Simulation summary

β-LiAg (Pm-3m, cubic), (110) face, 4.4 Å thick film | LDA (VWN) (remark: doubtful) | density of states within about 0.2 eV of the Fermi level: 0.328 states/eV per atom
ordered Rb0.5Na0.5Cu2P (R3m, rhombohedral) | HSE06 | volume: 25.0 Å³/atom
Si:P (20 nm, 5×10¹⁹ cm⁻³) on Si:In (1×10¹⁷ cm⁻³) after 1200 °C/0.0065 s annealing | r2SCAN solubility by mass action in a pair-diffusion simulation | active dopant at the surface: 5.00 10¹⁹ cm⁻³
ReO2I2 (I4/mmm, tetragonal) | r2SCAN+rVV10 | density: 6.69 g/cm³ | cohesive energy: 4.28 eV/atom | states at Fermi level: 0.61 per eV per atom
ordered KI0.75Cl0.25 (Pm-3m, cubic) | PBEsol | electron effective mass: 0.35 m_e
MgSnS2 (P4/mmm, tetragonal) | PBEsol | formation energy: -0.87 eV/atom
PuNb2Si2Sb2 (I4/mmm, tetragonal) | PBE | volume: 20.2 Å³/atom
KCuSe (P6_3/mmc, hexagonal), element: Cu | r2SCAN, harmonic | lowest optical phonon at Γ (negative if imaginary) by r2SCAN: 51 cm⁻¹ | highest phonon at Γ without the LO shift by r2SCAN: 189 cm⁻¹ | lowest phonon among the waves that double the cell (negative if imaginary) by r2SCAN: 34 cm⁻¹ | most imaginary phonon (negative, or 0 if there is none) by r2SCAN: 0 cm⁻¹ | top of the phonon spectrum by r2SCAN: 219 cm⁻¹ | mean phonon frequency by r2SCAN: 126 cm⁻¹
MgAgAl (Cmcm, orthorhombic) | r2SCAN | volume: 18.0 Å³/atom
gamma-TiAl (P4/mmm, tetragonal) | PBEsol | lowest optical phonon at the zone centre (negative if imaginary): 270.4 cm⁻¹ | resistivity from phonons at 300 K (in the basal plane): 16.73 μΩ cm | resistivity from phonons at 300 K (along c): 31.45 μΩ cm | electron-phonon coupling constant λ: 0.439 | electrons' mean free path at 300 K: 5.098 nm [measured: TiAl (phase not stated): resistivity 48.5 μΩ cm (fused sample)]
Li3NiH6 (R-3m, rhombohedral) | r2SCAN | size of the spin polarisation at Fermi level: 0.0 %
In2GaN3 (Immm, orthorhombic) | MACE-MPA-0 (machine-learned potential) | shear modulus (Hill average): 96.37 GPa | Young's modulus (Hill average): 244.6 GPa | Poisson's ratio (Hill average): 0.269 | longitudinal speed of sound in a polycrystal: 6.207 km/s | transverse speed of sound in a polycrystal: 3.490 km/s | elastic Debye temperature: 505.8 K
Tl2CdO4 (Fd-3m, cubic) | r2SCAN | density: 9.11 g/cm³ | cohesive energy: 3.28 eV/atom | states at Fermi level: 0.008 per eV per atom
KGeTe (Cmcm) | r2SCAN | volume: 37.5 Å³/atom
alpha-MgPd3 | r2SCAN | formation energy: -0.47 eV/atom
TiCl3 (Cmcm, orthorhombic) | PBE | density: 2.07 g/cm³ | energy above competing phases: 84 meV/atom | cohesive energy: 3.98 eV/atom | states at Fermi level: 0.78 per eV per atom [measured: TiCl3 (phase not stated): density 2.71 g/cm³, cohesive energy 3.93 eV per atom (heats of formation)]
TaW (Pm-3m) | r2SCAN | formation energy: -0.10 eV/atom
ZnSc2Se4 (Fd-3m, cubic) | HSE06+D3 | magnetic moment: 0.00 μB/atom
BaBiO2I (Cmcm, orthorhombic), start: r²SCAN | G0W0 from r2SCAN | least direct gap by G0W0 from r2SCAN: 4.70 eV | excess of the least direct gap over the band gap by G0W0 from r2SCAN: 0.24 eV
Si-doped cubic BN (10^18.5 cm⁻³) grown at 1100 °C with an anion share of 0 | VASP (PBEsol) (remark: an upper limit) | log10 of the holes per cm³: 0.0000
LiCrVS3 (Fddd, orthorhombic) | r2SCAN | density: 3.61 g/cm³ | energy above competing phases: 49 meV/atom | cohesive energy: 4.35 eV/atom
LuB (Cmcm, orthorhombic) | PBE | density: 9.29 g/cm³ | cohesive energy: 5.62 eV/atom | states at Fermi level: 0.59 per eV per atom
CaCO3 (R32, rhombohedral) | r2SCAN | magnetic moment: 0.00 μB/atom
cubic Laves phase ZrW2, biaxially strained by -0.5% in the (110) plane | PBEsol | volume: 18.0 Å³/atom [measured: unstrained ZrW2 (Fd-3m): volume 18.40 Å³/atom (diffraction)]
NbOI2Cl (C2) | r2SCAN+rVV10 | static dielectric constant: 10.3
AlBAs2 (P-4m2, tetragonal), pressurized to 6 GPa | PBEsol | change in volume: -5.430 %
SrCuP (P63/mmc) | PBE | density: 4.80 g/cm³ | cohesive energy: 3.71 eV/atom | states at Fermi level: 0.09 per eV per atom
CsZnP (P6_3/mmc, hexagonal) | r2SCAN+rVV10 | density: 4.58 g/cm³ | cohesive energy: 2.55 eV/atom
ErNb3C4 (R-3m, rhombohedral) | r2SCAN | shear modulus: 189 GPa | Young's modulus: 458 GPa
antifluorite K2O | r2SCAN | lowest optical phonon at the zone centre (negative if imaginary): 160.4 cm⁻¹
ZrSb2 (P4/nmm), wavelength: 633, thickness: 10 | PBEsol | chroma C*: 4 | share of sunlight that a flat surface absorbs: 44 % | share of daylight that a film 10 nm thick passes: 15 % | width of the hyperbolic range of photon energy: 0.00 eV
GaSc2N3 (P-3m1) | HSE06 | calculated band gap: 1.92 eV